formula, symmetry, case, method, volume per atom [Å^3/atom], experiment
MgGeSb2O8, C2/m, -, r²SCAN, 12, -
NaFeP, P4/nmm, at 1.5 GPa, PBEsol, 15, -
Zn3BeTe4, P-43m, -, HSE06, 27, -
tin monophosphide (SnP), I4mm, -, LDA, 21, -
Y2AmF8, C2/m, -, r²SCAN, 13, -
tin(II) methylphosphonate (CH3O3PSn), P21/c, -, r2SCAN+rVV10, 12, "volume 12.76 Å³/atom (293 K, diffraction)"
Sc4HfPt5, P4/mmm, -, r²SCAN, 18, -
La4ZnNi3O10, P-1, -, PET-OMat-S (machine-learned potential), 13, -
Zr2RuIr3Si4, P-4m2, -, r²SCAN, 16, -
Tl2ReI2Br4, C2/m, -, r2SCAN+rVV10, 32, -
Nb2SiC, P63/mmc, -, PET-OMAD-S (machine-learned potential), 14, -
Sr3Cr2NbO9, P-3m1, -, r2SCAN+U, 12, -
Pt3Ge, I4/mcm, -, MACE-MPA-0 (machine-learned potential), 16, -
alpha-tin selenide, -, -, PBEsol, 26, SnSe (Fm-3m): volume 27.27 Å³/atom (diffraction)
Zr4S5Se2Te, P3m1, at 6 GPa, rev-vdW-DF2, 21, -
LaGaBi2, P6/mmm, -, r²SCAN, 30, "volume 29.10 Å³/atom (295 K, diffraction)"
ScGa2CrSe6, Pmn21, -, r2SCAN+rVV10, 25, -
In4NPAs2, P3m1, +3% (10-10) biaxial strain, r2SCAN+SOC, 25, -
ordered ScAs0.75P0.25, Pm-3m, -, PBEsol, 19, -
ordered MoS0.5Te1.5, P-3m1, -3% (0001) biaxial strain, r2SCAN+rVV10, 23, -
TiP2O6S, Fdd2, -, r2SCAN+rVV10, 14, -
Y3Mg3CuAuGa, P-6, -, r²SCAN, 22, -
Rb3AcPu2Te6, C2/m, -, r2SCAN+rVV10, 40, -
ordered In0.4Ga0.2Al0.4Sb, I-4m2, -, r²SCAN, 32, -
Rb2NaMoCl6, Fm-3m, -, HSE06, 28, -
Mg2TiO3, P-3m1, -, r2SCAN+U, 10, -
RhCu3Al4, P4/mmm, -, r²SCAN, 13, -
MgGa2Al6, C2/m, -, r²SCAN, 17, -
FeRh2Zn, P4/mmm, -, r²SCAN, 13, -
SrMg3Pt, P21/m, -, r²SCAN, 25, -
GdOCl, P4/nmm, -, r²SCAN, 17, -
Fe3PtSb8, P2/m, -, r²SCAN, 22, -